First-principles data

formula; space group; system; method; result; lab value
S₂Se₄TaTi₂; #8; -1% equibiaxial strain in (001); r²SCAN+rVV10+SOC; electronic density of states near the Fermi level (within about 0.2 eV) 0.403 states/eV per atom; -
P₃ScSr₃; #62; at a temperature of 300 K; r²SCAN+rVV10; "intragranular κ_lat along the a axis (grain size 100 nm) 1.1 W m⁻¹ K⁻¹; lattice thermal conductivity κ_L of an individual 100 nm crystallite along the b axis 2.5 W m⁻¹ K⁻¹; lattice thermal conductivity κ_L of an individual 100 nm crystallite along the c axis 1.4 W m⁻¹ K⁻¹"; -
AuIn2Ga2; P4/mbm; -; r²SCAN; "Drude plasma energy ħΩ_p 7.23 eV; Fermi-surface rms average of v_F 10.8 ×10⁵ m/s; ρ·λ 10.9 ×10⁻¹⁶ Ω m²; lowest Drude plasma frequency 6.83 eV; max. plasma freq. 7.97 eV; product of resistivity and electron mean free path along the most favourable axis 9.18 ×10⁻¹⁶ Ω m²"; -
Bi2ThO4Se; P4/mmm; -; HSE; "calculated smallest direct gap 1.49 eV; calculated E_g (with SOC) 0.43 eV; calculated lowest direct bandgap including spin-orbit interaction 1.01 eV"; -
Ca₂MgMnSe₄; #10; -; r²SCAN; E_form -1.72 eV/atom; -
Ca2InMoO6; C2/m; -; r²SCAN+U shifted to the HSE06 gap; "calculated absorption onset relative to the band gap 1.67 eV; direct absorption onset at α = 10 μm⁻¹ 3.79 eV; absorption coefficient at 589 nm from direct transitions 0.59 per μm; limiting efficiency of a 0.5-micrometre-thick solar cell based on the direct absorption spectrum 6.5 %"; -
clinopyroxene ZnSiO3; C2/c; at 300 K; r²SCAN; "median mean free path Λ of thermal energy carriers 6.4 nm; median heat-carrier speed 3.0 km/s; median relaxation time of heat-carrying phonons 2.4 ps"; -
Mo₃Nb₄Ta₄; #12; -; r²SCAN; DOS at the Fermi level 0.99 per eV per atom; -
Pn-3m Ag₂O(110)/Pm-3m SrTiO₃(110) interface; -; -; r²SCAN+rVV10 with HSE06 band edges; "valence-band offset (Ag₂O minus SrTiO₃) 1.33 eV; conduction-band offset (Ag₂O minus SrTiO₃) -0.975 eV"; -
CHf₃P₂; #164; -; r²SCAN; atomic volume 16.0 Å^3/atom; -
CsNiScBr6; P312; -; r²SCAN+U+rVV10 shifted to the HSE06 gap; "zero-frequency electronic refractive index 1.82; high-frequency relative permittivity 3.30; optical constant n at 589 nm 1.87; long-wavelength birefringence 0.028; Δn at 589 nm 0.038; V-number 21"; -
WC-type niobium nitride; -; -; SevenNet-0 (machine-learned potential); "c44 144.2 GPa; VRH Poisson's ratio 0.292; polycrystalline P-wave velocity 8.055 km/s; v_t (polycrystal) 4.363 km/s; elastic-constant Debye temperature T_D 650.0 K"; NbN (hexagonal epsilon-NbN, P63/mmc): Poisson's ratio 0.272 (ceramic, 300 K, ultrasonic interferometry), longitudinal speed of sound 8.77 km/s (ceramic, 300 K, ultrasonic interferometry), transverse speed of sound 4.91 km/s (ceramic, 300 K, ultrasonic interferometry), Debye temperature 738 K (ceramic, 300 K, from elastic constants, ultrasonic interferometry)
UBrClF; R3m; -; r²SCAN+rVV10; "conduction-band effective mass parallel to the ab plane 4.6 m0; electron effective mass along the c axis 8.3 m0"; -
As₂CrFr₂; #72; -; r²SCAN+rVV10; "magnitude of m_s(Cr) with SOC 2.66 μ_B; magnitude of m_s(As) with SOC 0.23 μ_B; net spin magnetic moment including spin–orbit interaction 2.01 μB per formula unit"; -
P6₃/mcm Ta₅N₆(0001)/F-43m AlSb(111)B; -; -; r²SCAN+rVV10; "closest atomic contact across the interface 1.89 angstrom; interface dipole 0.342 eV"; -
barium metasilicate (BaSiO₃); #166; at a temperature of 300 K; r²SCAN; "median mean free path Λ of thermal energy carriers 26 nm; median heat-carrier speed 3.3 km/s; median relaxation time of heat-carrying phonons 6.3 ps"; -